{"compound": "MgGa₂O₄", "space_group": "Cm, no. 8", "method": "r²SCAN", "elastic modulus c46 [GPa]": 31.5}
{"compound": "Nb₄Co₅Bi₅", "space_group": "I4̄, no. 82", "method": "r²SCAN", "elastic modulus c16 [GPa]": 5.8}
{"compound": "LaMgMnGe₂", "space_group": "I4̄m2, no. 119", "method": "r²SCAN", "elastic modulus c11 [GPa]": 140, "elastic modulus c12 [GPa]": 36.6, "elastic modulus c13 [GPa]": 42.6, "elastic modulus c33 [GPa]": 126, "elastic modulus c44 [GPa]": 58.8, "elastic modulus c66 [GPa]": 58.7}
{"compound": "MgZnGa", "space_group": "C2/m", "method": "r²SCAN", "elastic modulus c46 [GPa]": 7.3}
{"compound": "Y₆Cu₅Al", "space_group": "Cmmm, no. 65", "method": "r²SCAN", "elastic modulus c11 [GPa]": 118, "elastic modulus c12 [GPa]": 47.2, "elastic modulus c13 [GPa]": 52.0, "elastic modulus c22 [GPa]": 121, "elastic modulus c23 [GPa]": 47.7, "elastic modulus c33 [GPa]": 115}
{"compound": "Ba2Pd3", "space_group": "Cmce", "method": "r²SCAN", "elastic modulus c44 [GPa]": 17.8, "elastic modulus c55 [GPa]": 32.7, "elastic modulus c66 [GPa]": 11.7}
{"compound": "SrPbSiO4", "space_group": "P212121", "method": "r²SCAN", "elastic modulus c44 [GPa]": 46.2, "elastic modulus c55 [GPa]": 48.2, "elastic modulus c66 [GPa]": 40.3}
{"compound": "SrLaAsS", "space_group": "R3m, no. 160", "method": "r2SCAN+rVV10", "elastic modulus c11 [GPa]": 110, "elastic modulus c12 [GPa]": 32.2, "elastic modulus c13 [GPa]": 38.8, "elastic modulus c33 [GPa]": 91.3, "elastic modulus c44 [GPa]": 45.2, "elastic modulus c14 [GPa]": 11.4}
{"compound": "SrCoIrGe2", "space_group": "I-4m2", "method": "r²SCAN", "elastic modulus c11 [GPa]": 189, "elastic modulus c12 [GPa]": 51.1, "elastic modulus c13 [GPa]": 54.2, "elastic modulus c33 [GPa]": 99.1, "elastic modulus c44 [GPa]": 69.0, "elastic modulus c66 [GPa]": 74.5}
{"compound": "La3OsO7", "space_group": "Cmcm", "method": "r²SCAN", "elastic modulus c44 [GPa]": 53.0, "elastic modulus c55 [GPa]": 77.0, "elastic modulus c66 [GPa]": 68.5}
{"compound": "hexagonal Sc₃In", "method": "r²SCAN", "elastic modulus c11 [GPa]": 120, "elastic modulus c12 [GPa]": 46.6, "elastic modulus c13 [GPa]": 35.1, "elastic modulus c33 [GPa]": 134, "elastic modulus c44 [GPa]": 46.5}
{"compound": "SrAu₂Al₂", "space_group": "P4/nmm, no. 129", "method": "r²SCAN", "elastic modulus c11 [GPa]": 132, "elastic modulus c12 [GPa]": 39.9, "elastic modulus c13 [GPa]": 70.2, "elastic modulus c33 [GPa]": 115, "elastic modulus c44 [GPa]": 32.8, "elastic modulus c66 [GPa]": 24.1}
{"compound": "NiAs-type MnAs", "measured": "C11 = 49.8 GPa (single crystal, inverted from compliances measured by Dörfler and Bärner), C12 = 12.7 GPa (single crystal, inverted from compliances measured by Dörfler and Bärner), C13 = 14 GPa (single crystal, inverted from compliances measured by Dörfler and Bärner), C33 = 119 GPa (single crystal, inverted from compliances measured by Dörfler and Bärner), C44 = 37 GPa (single crystal, inverted from compliances measured by Dörfler and Bärner)", "method": "r²SCAN", "elastic modulus c11 [GPa]": 126, "elastic modulus c12 [GPa]": 57.7, "elastic modulus c13 [GPa]": 38.0, "elastic modulus c33 [GPa]": 112, "elastic modulus c44 [GPa]": 59.3}
{"compound": "K₅Pr₄Si₄O₁₆F", "space_group": "I4̄, no. 82", "method": "r²SCAN", "elastic modulus c11 [GPa]": 170, "elastic modulus c12 [GPa]": 63.7, "elastic modulus c13 [GPa]": 60.6, "elastic modulus c33 [GPa]": 171, "elastic modulus c44 [GPa]": 42.7, "elastic modulus c66 [GPa]": 36.1}
{"compound": "Ca₂BiO₂(AsO₄)", "space_group": "Cmc2₁, no. 36", "method": "r²SCAN", "elastic modulus c11 [GPa]": 137, "elastic modulus c12 [GPa]": 28.8, "elastic modulus c13 [GPa]": 53.9, "elastic modulus c22 [GPa]": 88.9, "elastic modulus c23 [GPa]": 53.3, "elastic modulus c33 [GPa]": 184}
{"compound": "Rh₂CuTe", "space_group": "I4/mmm, no. 139", "method": "r²SCAN", "elastic modulus c11 [GPa]": 233, "elastic modulus c12 [GPa]": 146, "elastic modulus c13 [GPa]": 157, "elastic modulus c33 [GPa]": 230, "elastic modulus c44 [GPa]": 57.1, "elastic modulus c66 [GPa]": 88.6}
{"compound": "Cu(PF₆)F", "space_group": "Imma, no. 74", "method": "r²SCAN", "elastic modulus c11 [GPa]": 95.5, "elastic modulus c12 [GPa]": 17.3, "elastic modulus c13 [GPa]": 9.4, "elastic modulus c22 [GPa]": 66.3, "elastic modulus c23 [GPa]": 17.7, "elastic modulus c33 [GPa]": 12.0}
{"compound": "Ca₃Mg₂Fe(CO₃)₆", "space_group": "P1̄, no. 2", "method": "r2SCAN+U", "elastic modulus c24 [GPa]": 5.0, "elastic modulus c25 [GPa]": 5.8, "elastic modulus c26 [GPa]": 1.9, "elastic modulus c34 [GPa]": -2.9, "elastic modulus c35 [GPa]": -10.7, "elastic modulus c36 [GPa]": 9.6}
{"compound": "BaSi₇N₁₀", "space_group": "Pc, no. 7", "method": "r²SCAN", "elastic modulus c46 [GPa]": -15.6}
{"compound": "Bi₁₂FeO₂₀", "space_group": "I222, no. 23", "method": "r2SCAN+U", "elastic modulus c11 [GPa]": 115, "elastic modulus c12 [GPa]": 26.2, "elastic modulus c13 [GPa]": 30.3, "elastic modulus c22 [GPa]": 130, "elastic modulus c23 [GPa]": 28.6, "elastic modulus c33 [GPa]": 127}
{"compound": "VCr₄Ga", "space_group": "C2/m, no. 12", "method": "r²SCAN", "elastic modulus c44 [GPa]": 99.8, "elastic modulus c55 [GPa]": 96.1, "elastic modulus c66 [GPa]": 106, "elastic modulus c15 [GPa]": -3.9, "elastic modulus c25 [GPa]": -1.9, "elastic modulus c35 [GPa]": -2.9}
{"compound": "Fe2Rh4InGa", "space_group": "P4/mmm", "method": "r²SCAN", "elastic modulus c11 [GPa]": 319, "elastic modulus c12 [GPa]": 115, "elastic modulus c13 [GPa]": 173, "elastic modulus c33 [GPa]": 262, "elastic modulus c44 [GPa]": 112, "elastic modulus c66 [GPa]": 87.6}
{"compound": "Sr₄Zn₃In", "space_group": "Pmm2, no. 25", "method": "r²SCAN", "elastic modulus c44 [GPa]": 14.8, "elastic modulus c55 [GPa]": 11.0, "elastic modulus c66 [GPa]": 18.6}
{"compound": "olivine-type LiCoPO₄", "method": "r2SCAN+U", "elastic modulus c44 [GPa]": 46.3, "elastic modulus c55 [GPa]": 55.1, "elastic modulus c66 [GPa]": 54.4}
{"compound": "Ca₂Rh₂Zn", "space_group": "Immm, no. 71", "method": "r²SCAN", "elastic modulus c11 [GPa]": 127, "elastic modulus c12 [GPa]": 98.9, "elastic modulus c13 [GPa]": 40.6, "elastic modulus c22 [GPa]": 144, "elastic modulus c23 [GPa]": 45.1, "elastic modulus c33 [GPa]": 116}
{"compound": "YScMg", "space_group": "Cmcm, no. 63", "method": "r²SCAN", "elastic modulus c44 [GPa]": 4.9, "elastic modulus c55 [GPa]": 40.2, "elastic modulus c66 [GPa]": 40.7}
{"compound": "NiZnP", "space_group": "F4̄3m, no. 216", "method": "r²SCAN", "elastic modulus c11 [GPa]": 173, "elastic modulus c12 [GPa]": 129, "elastic modulus c44 [GPa]": 28.8}
{"compound": "CsDyCdTe3", "space_group": "Cmcm", "method": "r2SCAN+rVV10", "elastic modulus c44 [GPa]": 8.9, "elastic modulus c55 [GPa]": 18.3, "elastic modulus c66 [GPa]": 15.0}
{"compound": "CaMgIn", "space_group": "Pnma, no. 62", "method": "r²SCAN", "elastic modulus c11 [GPa]": 50.3, "elastic modulus c12 [GPa]": 33.0, "elastic modulus c13 [GPa]": 19.1, "elastic modulus c22 [GPa]": 65.4, "elastic modulus c23 [GPa]": 33.0, "elastic modulus c33 [GPa]": 59.6}
{"compound": "Mg₂In₆Sn", "space_group": "P1̄, no. 2", "method": "r²SCAN", "elastic modulus c45 [GPa]": 3.0, "elastic modulus c46 [GPa]": 1.0, "elastic modulus c56 [GPa]": -0.9}
{"compound": "Ba₃MgAg₃", "space_group": "C2/m, no. 12", "method": "r²SCAN", "elastic modulus c46 [GPa]": 0.3}
{"compound": "CoNiSn₆", "space_group": "C2/m, no. 12", "method": "r²SCAN", "elastic modulus c46 [GPa]": 6.4}